Q: What does r²SCAN+rVV10 give for AgAlP$_2$S$_6$ (P2$_1$)?
A: The barrier to sliding is 1.66 meV/Å².

Task: estimate the HSE06 result for nitrogen on the fluorine site (NF) in Sr$_2$BN$_2$F (Pnma).
Answer: transition level above valence band (+1/0) 1.37 eV, transition level below conduction band (+1/0) 2.37 eV, transition level above valence band (0/-1) 2.31 eV, transition level below conduction band (0/-1) 1.43 eV, transition level above valence band (-1/-2) 2.35 eV and transition level below conduction band (-1/-2) 1.39 eV

Task: estimate the r²SCAN result for Ti$_3$IrO (I4/mcm).
Answer: states at the Fermi level per eV per atom of its element (Ti 3d) 0.73, states at the Fermi level per eV per atom of its element (Ir 5d) 0.30 and states at the Fermi level per eV per atom of its element (O 2p) 0.038

Q: What does r²SCAN give for LaCuO$_2$ (P6$_3$/mmc)?
A: The strongest Raman line is 333 cm-1, the strongest Raman line percent of area is 45, the strongest Raman line efficiency is 200 ×10⁻⁹ per cm per sr, the total Raman efficiency is 440 ×10⁻⁹ per cm per sr and the mean electronic permittivity is 4.57.

Task: estimate the HSE06 result for TlAcUO6 (P-31c).
Answer: calculated least direct gap 3.59 eV, calculated band gap with spin-orbit coupling 3.34 eV and calculated least direct gap with spin-orbit coupling 3.37 eV

Q: What does rVV10 give for 1T-NbTe$_2$?
A: The lowest optical phonon at the zone centre (negative if imaginary) is 103.4 cm⁻¹.

Task: estimate the r²SCAN result for MgRh$_2$Bi (I4/mmm).
Answer: width of hyperbolic range 0.00 eV and mean interband ε2 from 800 to 2500 nm 26

Q: What does an independent-particle absorption spectrum (r²SCAN, shifted to HSE06's gap) give for Cu$_2$CdO$_4$ (I4$_1$/a)?
A: The calculated height of the onset of absorption above the band gap is 0.31 eV, the birefringence at 589 nm is 0.889 and the refractive index at 589 nm is 3.50.

Task: estimate the r²SCAN+rVV10 result for the (001) surface of Ca2WO5 (Pnma) (remark: a learned potential puts a cut that couldn't be used 0.20 J/m² lower; the crystal distorts in a learned potential).
Answer: surface semilocal electron affinity 1.75 eV and surface semilocal ionisation energy 4.96 eV

Task: estimate the r²SCAN result for Na$_4$Pm$_3$ErS$_8$ (R$\bar{3}$m).
Answer: nearest neighbours (Er–S) 2.75 Å, nearest neighbours (Pm–S) 2.81 Å and nearest neighbours (Na–S) 2.92 Å

Q: What does PBEsol+DMFT give for Rb$_2$NbSeCl$_5$ (I4mm)?
A: The largest lasting moment of a d shell in the paramagnet is 0.037 μB and the largest instantaneous moment of a d shell is 1.564 μB.

Q: What does r²SCAN give for Ca$_3$Pt$_5$Ga$_6$ (Pmmn)?
A: The energy of formation is -0.91 eV/atom.

Task: estimate the r²SCAN with HSE06 band edges result for a lanthanum vacancy (VLa) in LaTa$_3$O$_9$ (C2/m).
Answer: transition level above valence band (-2/-3) 0.85 eV and transition level below conduction band (-2/-3) 2.94 eV

Task: estimate the r²SCAN result for Mg$_3$InGaO$_6$ (R3m) (at 300 K).
Answer: median speed (heat carriers along the worst direction) 2.6 km/s and median lifetime (heat carriers along the worst direction) 46 ps

Q: What does derived from DFT (r²SCAN) give for LiInSe2 (R-3m)?
A: The band gap of the r2SCAN run from which G0W0 starts is 1.30 eV.

Q: What does r²SCAN+rVV10 give for YVO$_4$(100) [I4$_1$/amd] on HfO$_2$(111) [Fm$\bar{3}$m]?
A: The work of separation is 1.21 J/m², the shortest distance across is 2.12 Å and the interface dipole is 0.34 eV.

Q: What does r²SCAN give for Cu3Ti-type Cu$_3$Sn?
A: The permittivity at 633 nm (ε1) is 2.3 and the permittivity at 633 nm (ε2) is 16.

Task: estimate the r²SCAN result for CuGa$_4$Al (I4/mcm).
Answer: electrons per atom (filled shells, Cu 3d) 9.6, band centre from the Fermi level (filled shells, Cu 3d) -4.29 eV, electrons per atom (filled shells, Ga 4s) 1.2, band centre from the Fermi level (filled shells, Ga 4s) -5.98 eV, electrons per atom (filled shells, Ga 4p) 2.0 and band centre from the Fermi level (filled shells, Ga 4p) -4.29 eV

Q: What does EAM (force field) give for TiCu2Al (P4/mmm) (remark: doubtful: it relaxed to a cell whose proportions differ from the given one's by over 8%)?
A: The volume is 14.7 Å³/atom.
Experimentally, TiCu2Al (Fm-3m) has a volume of 13.66 Å³/atom (diffraction).

Q: What does r²SCAN+SOC give for n-type carriers in Ba2GaSnP (P21/m) (remark: The undoped crystal's own electrons and holes change the coefficient by 10 μV/K or more up to 10¹⁹ per cm³ at 300 K, up to 10²⁰ at 600 K and up to 10²⁰ at 900 K, and the second set's often at heavier doping and lower temperature too. Those values, of which some even have their sign reversed, hang on the gap, and on giving electrons and holes the same relaxation time. r2SCAN usually makes a gap too narrow. HSE06 gives these bands a gap of 0.25 eV)?
A: The highest power factor over relaxation time (300 K) is 13 ×10¹⁰ W/(m K² s), the highest power factor over relaxation time (600 K) is 24 ×10¹⁰ W/(m K² s) and the highest power factor over relaxation time (900 K) is 30 ×10¹⁰ W/(m K² s).

Task: estimate the r²SCAN result for cubic perovskite SrTaO$_3$.
Answer: states at the Fermi level 0.22 per eV per atom

Q: What does r²SCAN+rVV10 give for CuCrO$_2$(1$\bar{1}$02) [R$\bar{3}$m] on GeTe(100) [Fm$\bar{3}$m]?
A: The work of separation is 0.70 J/m², the shortest distance across is 2.92 Å and the interface dipole is 0.40 eV.

Task: estimate the r²SCAN result for CsRbTiO$_3$ (C2/c).
Answer: nearest neighbours (Ti–O) 1.78 Å, nearest neighbours (Rb–O) 2.73 Å and nearest neighbours (Cs–O) 2.92 Å

Task: estimate the r²SCAN with HSE06 band edges result for praseodymium on the barium site (PrBa) in BaSi$_7$N$_{10}$ (Pc) (remark: 4f levels left out).
Answer: transition level above valence band (+1/0) 3.92 eV, transition level below conduction band (+1/0) 1.36 eV, transition level above valence band (0/-1) 4.54 eV, transition level below conduction band (0/-1) 0.73 eV, transition level above valence band (-1/-2) 4.65 eV and transition level below conduction band (-1/-2) 0.63 eV

Q: What does r²SCAN with HSE06 band edges give for Cu vacancy in BaCuSi2P3 (P21/m) (in the growth that favours it most)?
A: The formation energy with Fermi level at valence band top (charge 0) is 0.98 eV and the formation energy with Fermi level at valence band top (charge -1) is 1.01 eV.

Task: estimate the r²SCAN with the gap of HSE06, with independent particles result for SrMgZnN$_2$ (P3m1).
Answer: film's extinction coefficient k at 193 nm 1.22 and film's refractive index n at 193 nm 2.24

Task: estimate the HSE06 result for RbLaTa2O7 (P4/mmm).
Answer: net moment 0.00 μB/atom

Task: estimate the the study of doping limits (r²SCAN, against HSE06's band edges) result for orthorhombic inverse perovskite Ca$_3$GeO (Pnma).
Answer: n-type doping limit below the conduction-band bottom -0.28 eV

Q: What does r²SCAN give for Zn2GaAl (C2/m)?
A: The lowest optical phonon at the zone centre (negative if imaginary) is 69.85 cm⁻¹.

Q: What does r²SCAN+rVV10 give for MoO$_3$(100) [Pnma] on BeSe(110) [F$\bar{4}$3m]?
A: The work of separation is 0.52 J/m², the shortest distance across is 1.61 Å and the interface dipole is 0.59 eV.

Q: What does r²SCAN+rVV10 give for Ga2Se2S (Imm2) (at 300 K)?
A: The frequency below which heat is carried (50%) is 52 cm-1 and the frequency below which heat is carried (90%) is 97 cm-1.

Task: estimate the r²SCAN+rVV10 result for Al(001) on top of ZrSiO$_4$(101) (remark: this method failed its lab check).
Answer: work of separation 1.34 J/m², work of adhesion (at most twice the metal's surface energy) 1.34 J/m² and contact angle 83 degrees